* Fe3ReTi4 [Im-3m]: PBEsol atomic volume 13.1 Å3/atom
* wurtzite zinc(II) sulfide [P63mc]: LDA atomic volume 18.7 Å3/atom; vs lab value: volume = 19.81 Å³/atom (diffraction)
* MnAsO4·H2O [C2/c]: r2SCAN+U atomic volume 10.7 Å3/atom; vs lab value: volume = 9.94 Å³/atom (4 K, diffraction)
* BrCl2Te6 [C2/m]: r2SCAN+rVV10 atomic volume 32.4 Å3/atom